Simulation summary

Task: estimate the HISS result for C on the B site in Ti4BN2 (Cmcm) (1 in 6).
Answer: DOS near E_F (about ±0.4 eV) 0.264 states/eV per atom

Q: What does r2SCAN+SOC give for In5AlAs2Sb4 (P3m1) (-2% biaxial strain in the (0001) plane)?
A: The E_strain is 8.306 meV atom⁻¹ and the avg. in-plane stress (+ = tension) is -2.138 GPa.

Q: What does r2SCAN+rVV10 give for LiH2F3 (Pnma)?
A: The mean Li on-site force constant is 58 N/m, the mean H on-site force constant is 168 N/m and the mean F on-site force constant is 192 N/m.

Task: estimate the r2SCAN+U result for Tl2Ni2O7 (C2).
Answer: formation energy per atom -0.67 eV per atom

Q: What does r2SCAN with spin–orbit coupling give for BaAg2SiTe3S (Cm) (remark: The undoped crystal's own electrons and holes change the coefficient by 10 μV/K or more up to 10¹⁸ per cm³ at 900 K, and the second set's often at heavier doping and lower temperature too. Those values hang on the gap, and on giving electrons and holes the same relaxation time. r2SCAN usually makes a gap too narrow. HSE06 gives these bands a gap of 1.28 eV)?
A: The thermoelectric power of the undoped crystal at 600 K is -6 uV/K and the thermoelectric power of the undoped crystal at 900 K is -32 uV/K.

Task: estimate the HSE06 result for MgGa2Se4 (R-3m).
Answer: theoretical electronic band gap 1.26 eV
Experiment gives it a band gap of 2.2 eV (290 K, optical absorption).

Task: estimate the LDA result for W2MoPt (P4/mmm).
Answer: formation energy per atom -0.07 eV per atom

Task: estimate the r2SCAN+rVV10 result for cubic ZnAl2O4(110) grown on cubic InP(110).
Answer: work per unit area to separate the interface into two free surfaces 1.12 J m-2, shortest distance across the interface 2.15 Å and interface dipole Δ 0.00126 eV

Task: estimate the PBEsol+SOC result for Co8N (Fm-3m).
Answer: net magnetic moment μ 1.21 μB/atom

Q: What does r²SCAN give for CuZn11Mo12O48 (P1)?
A: The net magnetic moment μ is 0.01 μB/atom.

Q: What does HSE06 with spin–orbit coupling give for electrons in GeSb2Te4 (Pbam)?
A: The largest ratio of power factor to scattering time at room temperature with a thermopower of at least 100 μV/K in magnitude is 7.1 ×10¹⁰ W/(m K² s) and the largest ratio of power factor to scattering time at 600 K with a thermopower of at least 100 μV/K in magnitude is 25 ×10¹⁰ W/(m K² s).

Q: What does PBEsol give for Ir substituting for Rh in Sr2Rh2Ga3 (C2/m) (1 in 8) (remark: doubtful: the cells may differ in a second way, such as a distortion that only some of them made, so their differences needn't come from the stated change)?
A: The substitution energy is 0.25 eV.

Task: estimate the HSE06 result for KP3O8 (P-3).
Answer: theoretical electronic band gap 7.28 eV

Q: What does vdW-DF-C09 give for C (R-3m) (+1.2% uniaxial strain along [0001])?
A: The E_strain is 0.285 meV atom⁻¹ and the uniaxial stress σ (positive in tension) is 0.788 GPa.

Task: estimate the r²SCAN result for YFeSi3 (Cmmm).
Answer: largest local spin moment inside an integration sphere 1.33 μB

Task: estimate the r²SCAN result for CaGeP (P4/nmm) (remark: metallic, and in good metals electrons carry most of the heat).
Answer: bulk-to-shear modulus ratio 2.09, speed of longitudinal sound waves 4.99 km s⁻¹, shear-wave speed c_s 2.70 km s⁻¹, Debye velocity 3.01 km s⁻¹, characteristic Debye temperature Θ 316 K and κ_ph,min 0.72 W/mK